Simulation summary

formula; symmetry; system; lab value; functional; remark; result
mercury titanate (HgTiO3); R-3, rhombohedral; -; -; PBEsol; -; volume 12 A^3/atom
Fm-3m CoSi2(111) on C2/m Gd3BiO3(001); -; -; -; r²SCAN+rVV10 with HSE06 band edges; "this method failed a lab check: a barrier's change between two metals on one substrate; 4f levels left out"; "Schottky barrier height for electrons 1.02 eV; Schottky barrier height for holes -0.40 eV"
ZrSnO4; P21/c; -; -; PBEsol; without LO-TO splitting; ω_max(Γ) 745 cm⁻¹
palladium tetrafluoride (PdF4); P212121, orthorhombic; -; -; r2SCAN; -; average electron effective mass 7.60 m_e
HfNCl; R-3m; -; -; r²SCAN+rVV10; -; "effective mass of holes in the a–b plane 1.5 m_e; hole effective mass along [001] 0.82 m_e"
BRbS2; R-3c, rhombohedral; -; -; r²SCAN+rVV10; -; "average on-site harmonic force constant for rubidium 32 N/m; average on-site harmonic force constant for boron 314 N/m; average on-site harmonic force constant for sulfur 197 N/m"
BaN2Ti; P4/nmm, tetragonal; -; -; r²SCAN+rVV10; -; "highest AO figure of merit for longitudinal acoustic waves 22.81 10⁻¹⁵ s³/kg; highest value of the Brillouin figure n⁷p²/(ρv) 608.2 10⁻⁹ m² s/kg; pressure derivative of the average refractive index (dn/dP) 7.10 10⁻³ per GPa; maximum stress-optic constant C 14.6 per TPa"
calcium orthogermanate (Ca2GeO4); Pbam, orthorhombic; -; Ca2GeO4 (Pnma): volume = 14.46 Å³/atom (295 K, diffraction); AM05; -; volume 12 A^3/atom
Si4Ti5; P41212, tetragonal; Ti 2p core level, reference: titanium, in space group 194; -; r2SCAN; -; "BE relative to EF 453.61 eV; core-level binding energy shift -0.19 eV; initial-state component of the XPS chemical shift -0.28 eV; core-level shift due to final-state effects 0.09 eV"
YNi2Cu3; P6/mmm; -; -; r2SCAN; -; "elastic constant C11 218 GPa; elastic constant C12 103 GPa; elastic constant C13 91.7 GPa; elastic constant C33 262 GPa; elastic constant C44 62.3 GPa"
Ag2GeMgO4; I-4, tetragonal; Mg monovacancy; -; r²SCAN with HSE06 band edges; -; "charge-state transition level (-/2-) referenced to the VBM 1.68 eV; charge-state transition level (-/2-) under the CBM 0.30 eV"
Cl3H4NTl; P1, triclinic; -; -; r²SCAN+rVV10; -; volume 18 A^3/atom
Dy4VMn3B16; Pm; double counting: fixed, bands: r2scan, kelvin: 600; -; r²SCAN+DMFT at 600 K with a fixed double counting; -; change in resistivity ρ on lowering the assumed scattering rate from Γ to Γ/10 56 %
Ba3Ca3Li8N12Si4; P2, monoclinic; -; -; an estimate of Ce³⁺'s light (r²SCAN+U ΔSCF and a learned potential's force constants, scaled to measurement); -; estimated Ce³⁺ 5d→4f emission energy 1.80 eV
CdPtSr; Pnma, orthorhombic; -; -; r2SCAN; -; "strontium 4d density of states at the Fermi energy per eV per strontium atom 0.34; platinum 5d density of states at the Fermi energy per eV per platinum atom 0.13; cadmium 4d density of states at the Fermi energy per eV per cadmium atom 0.006"
Ca2InNi2; Immm, orthorhombic; -; -; r2SCAN; -; density of states at the Fermi level 0.70 per eV per atom
HgSSe2TeZn3; Pmm2, orthorhombic; -; -; Stillinger-Weber (force field); -; "transverse sound velocity vt of the polycrystalline aggregate 2.244 km/s; θD from elastic constants 256.4 K"
double perovskite La2NaO6Ta; -; -; -; r2SCAN; -; "principal EFG component Vzz at the Na site -0.33 ×10²¹ V/m²; asymmetry parameter η of the Na EFG tensor 0.68; Na quadrupolar coupling constant CQ (absolute value) 0.824 MHz; highest NQR transition frequency for Na 0.443 MHz; principal EFG component Vzz at the La site -13.4 ×10²¹ V/m²; asymmetry parameter η of the La EFG tensor 0.53"
double perovskite barium manganese tungstate; Fm-3m, cubic; -; -; r²SCAN+U; -; "O 2p orbital occupancy per atom 5.1; DOS-weighted average of E − E_VBM over occupied O 2p states -3.08 eV"
Al2SSe3Zn; P1, triclinic; -; -; r2SCAN; -; "modulus of rigidity (G) 28.3 GPa; Young's modulus E 70.7 GPa; Poisson ratio 0.25; volumetric mass density 3.94 g cm⁻³; incompressibility K 46.2 GPa; universal elastic anisotropy index 0.94"
MgAu4Zn2Sn; R-3m; -; -; r2SCAN; -; "Sn 5p orbital occupancy per atom 3.0; EF-referenced center of mass of the occupied Sn 5p partial DOS -3.48 eV"
C11H9Br3Cu2N2O2; P-1, triclinic; -; -; HSE06; -; computed electronic band gap 2.9 eV
dolomite-type C2MgO6Sr; -; -; -; r2SCAN; -; total (electronic + ionic) dielectric constant 9
Al15Ge8Mg8N32Sc; I-4, tetragonal; -; -; r²SCANh; -; computed electronic band gap 4.8 eV
potassium plumbate (K2PbO3); Cmc21, orthorhombic; -; -; r2SCAN; -; "elastic constant C11 78.4 GPa; elastic constant C12 32.6 GPa; elastic constant C13 15.2 GPa; elastic constant C22 55.2 GPa; elastic constant C23 30.5 GPa; elastic constant C33 125 GPa"
Na2OsO5; Cc; -; -; r2SCAN; -; formation energy -1.4 eV per atom
pentaniobium trisilicide (Nb5Si3); I4/mcm, tetragonal; -; formation enthalpy = -451.9 kJ/mol, or -0.5855 eV/atom (tetragonal, 298 K); SCAN; -; formation energy -0.7 eV per atom
FeNi15Zn4; P4/mmm, tetragonal; -; -; r2SCAN; -; magnetic moment per atom 0.5 μB/atom
O6Se2Si; P21/c, monoclinic; -; -; r2SCAN; -; total (electronic + ionic) dielectric constant 7
Pm-3m PrCd(110) on R3m BaTiO3(11-20); -; -; -; r²SCAN+rVV10 with HSE06 band edges; "this method failed a lab check: a barrier's change between two metals on one substrate; 4f levels left out"; "Schottky barrier height for electrons 0.22 eV; Schottky barrier height for holes 3.45 eV"
Au4Cu2Ni; I4/mmm, tetragonal; -; -; PBEsol; -; "single-crystal elastic constant C33 166.7 GPa; single-crystal elastic constant C44 76.79 GPa; isotropic Poisson ratio (VRH) 0.355; aggregate compressional wave velocity VP 3.900 km/s; transverse sound velocity vt of the polycrystalline aggregate 1.847 km/s; θD from elastic constants 248.5 K"
CdGaSbSe; R3m, rhombohedral; -; -; PBEsol; -; "single-crystal elastic constant C44 19.48 GPa; isotropic Poisson ratio (VRH) 0.302; aggregate compressional wave velocity VP 3.835 km/s; transverse sound velocity vt of the polycrystalline aggregate 2.044 km/s; θD from elastic constants 223.0 K"